Simulation summary

Tm on the Zn site in tetragonal Sb2SiZn (No. 122) was studied in r²SCAN+rVV10 with HSE06 band edges (remark: 4f levels left out), where its transition level above valence band (+1/0) equals 0.74 eV, its transition level above valence band (0/-1) equals 0.80 eV and its transition level below conduction band (0/-1) equals 0.38 eV.
Within r²SCAN shifted to the HSE06 gap+SOC, CsPbI2F (P4/mmm) is found to have a theoretical onset above band gap of 0.07 eV, an onset of direct absorption at 10 per μm of 2.40 eV, a direct absorption at 589 nm of 5.9 per μm and an efficiency of an ideal solar cell 0.5 μm thick by direct absorption of 30.0 %.
rhombohedral rhenium(III) iodide (ReI3) (No. 166) was studied in r2SCAN, where its formation energy equals -0.10 eV per atom. Experiment gives ReI3 (phase not stated) a formation enthalpy of -10 kJ/mol (single crystal, 298 K).
CsOsRhP2 (I-4m2) was studied in r2SCAN, where its states at Fermi level with spin-orbit coupling equals 0.26 per eV per atom.
tetragonal Cu2MgZn4 (No. 139) was studied in r2SCAN, where its plasma frequency equals 7.19 eV, its rms Fermi velocity equals 9.84 ×10⁵ m/s, its resistivity times mean free path equals 9.84 ×10⁻¹⁶ Ω m², its lowest plasma frequency equals 5.96 eV, its highest plasma frequency equals 7.74 eV and its resistivity times mean free path along best axis equals 8.51 ×10⁻¹⁶ Ω m².
triclinic C26H30Cu2N4O10 (No. 2) was studied in r²SCAN+rVV10, where its volume equals 9.2 Å³ per atom.
Within PBEsol, rhombohedral Ca2PtRh3 (No. 166) (at 5 GPa) is found to have a volume of 16.9 Å³ per atom.
Mn3Ga2O8 (C2/m) was studied in HSEsol, where its largest atomic moment equals 3.26 μB, its magnetisation equals 0.00 T and its lead of parallel spins over the best other order equals -34 meV per magnetic atom.
monoclinic Ag2Ga2SSe3 (No. 5) (+1.6% equibiaxial strain in (001)) was studied in r2SCAN (remark: without LO-TO splitting), where its highest zone-center phonon equals 328 cm⁻¹.
Within r²SCAN+rVV10, a film of P63/mmc Ho(0001) on Pm-3m TiTc(110) is found to have a work of separation of 3.55 J/m², a shortest distance across of 2.87 Å and a contact potential of -1.21 eV.
tetragonal BaIn2Mg2 (No. 139) was studied in r2SCAN, where its electrons per atom (filled shells, Ba 5p) equals 6.0, its band centre from the Fermi level (filled shells, Ba 5p) equals -13.75 eV, its electrons per atom (filled shells, In 5s) equals 1.5, its band centre from the Fermi level (filled shells, In 5s) equals -5.43 eV, its electrons per atom (filled shells, In 5p) equals 3.2 and its band centre from the Fermi level (filled shells, In 5p) equals -1.50 eV.
Ba3Bi2FeO9 (P-3m1) (at 300 K) was studied in r²SCAN+U, where its median free path (heat carriers) equals 3.0 nm, its median speed (heat carriers) equals 2.7 km/s and its median lifetime (heat carriers) equals 1.5 ps.
triclinic In2SSe3Zn (No. 1) was studied in r²SCAN+SOC, where its undoped conductivity over relaxation time (900 K) equals 0.00041 ×10¹⁸ per Ω m s.
monoclinic Mg8Pd2Zn (No. 8) was studied in r2SCAN, where its states at the Fermi level equals 0.33 per eV per atom.
Within r2SCAN, tetragonal AuHfPt (No. 129) (remark: metallic, and in good metals electrons carry most of the heat) is found to have a bulk over shear modulus of 2.60, a longitudinal sound speed of 3.99 km/s, a transverse sound speed of 2.01 km/s, a mean sound speed of 2.26 km/s, a Debye temperature of 258 K and a minimum lattice thermal conductivity of 0.66 W/(m K).
tetragonal CoNi9Sb2 (No. 123) was studied in r2SCAN, where its plasma frequency equals 2.27 eV, its rms Fermi velocity equals 1.57 ×10⁵ m/s, its resistivity times mean free path equals 21.1 ×10⁻¹⁶ Ω m², its lowest plasma frequency equals 2.01 eV, its highest plasma frequency equals 2.39 eV and its resistivity times mean free path along best axis equals 19.6 ×10⁻¹⁶ Ω m².
tetragonal BaNdO6V2 (No. 123) was studied in r2SCAN, where its shear modulus equals 106 GPa and its Young's modulus equals 268 GPa.
monoclinic S2SeSr (No. 15) was studied in r²SCAN+rVV10, where its electrons per atom (filled shells, Se 4p) equals 4.0, its electrons per atom (filled shells, S 3p) equals 4.8 and its band centre from the valence band top (filled shells, S 3p) equals -2.72 eV.
monoclinic AlCl6In (No. 5) was studied in r²SCAN+rVV10, where its volume equals 24.2 Å³ per atom.
hexagonal BaCa2O12Y6 (No. 174) was studied in r2SCAN, where its mean Bader basin volume (Ba) equals 23.0 Å³, its mean Bader basin volume (Ca) equals 12.3 Å³, its mean Bader basin volume (Y) equals 12.4 Å³ and its mean Bader basin volume (O) equals 15.3 Å³.
rhombohedral HLaO (No. 166) was studied in r²SCAN+D3(BJ) (remark: without LO-TO splitting), where its highest zone-center phonon equals 942 cm⁻¹.
Zr2NbSi2 (P4/mbm) was studied in PBEsol, where its density of states within about 0.4 eV of the Fermi level equals 0.492 states/eV per atom.
Within r²SCAN with HSE06 band edges, Ba on the K site in monoclinic Cd2K3O6Sb (No. 12) (Wyckoff position 4g (0, 0.32, 0), chemical potential limit giving the lowest defect formation energy) is found to have a formation energy with Fermi level at valence band top (charge +1) of -1.56 eV.
Within r2SCAN, tetragonal AuCa4In3 (No. 123) is found to have a nearest neighbours (Ca–Au) of 3.15 Å and a nearest neighbours (Ca–In) of 3.30 Å.
Within PBEsol+DMFT at 600 K with a fixed double counting, paramagnetic, hexagonal FeGeNb (No. 189) (double counting: fixed, bands: pbesol, kelvin: 600) is found to have a paramagnet's gap by DMFT of 0.0 eV, a mass enhancement by DMFT of 3.58, an electronic heat capacity coefficient γ by DMFT, per formula unit of 51.1 mJ/(mol K²), a paramagnet's largest lasting local moment along one axis by DMFT of 1.40 μB and a largest instantaneous local moment along one axis by DMFT of 2.11 μB.
Within HSE06, rhombohedral dimanganese trisulfide (Mn2S3) (No. 167) (under biaxial strain of -1.5% in the (0001) plane, other dimensions fixed) is found to have a magnetic moment of 0.00 μB per atom.
Within r2SCAN, orthorhombic AuSr2 (No. 62) is found to have a states at the Fermi level per eV per atom of its element (Sr 4d) of 0.83 and a states at the Fermi level per eV per atom of its element (Au 5d) of 0.041.
Within HSE06+SOC, electrons in the conduction band of monoclinic silver rhodanide is found to have a Seebeck coefficient at 900 K (doping 1e+18 per cm³) of -698 μV/K, a Seebeck coefficient at 900 K (doping 1e+19 per cm³) of -500 μV/K, a Seebeck coefficient at 900 K (doping 1e+20 per cm³) of -307 μV/K and a Seebeck coefficient at 900 K (doping 1e+21 per cm³) of -148 μV/K.
trigonal Cu2GdGe2Lu (No. 156) was studied in r2SCAN, where its states at the Fermi level per eV per atom of its element (Ge 4p) equals 0.091.
Within vdW-DF2, gray elemental selenium (remark: doubtful: it relaxed to a cell whose proportions differ from the given one's by over 8%) is found to have a volume of 30.7 Å³ per atom. When it is measured, the volume is 27.10 Å³/atom (diffraction).
Within r²SCAN+U, BaCoRhO6 (P1) is found to have a quadrupole coupling size (Co) of 129 MHz, a highest NQR line (Co) of 27.6 MHz, a field gradient Vzz (Rh) of 4.79 ×10²¹ V/m² and a field gradient's asymmetry (Rh) of 0.38.
tetragonal Cs4F10Np (No. 87) was studied in HSE06, where its theoretical least direct gap equals 1.70 eV.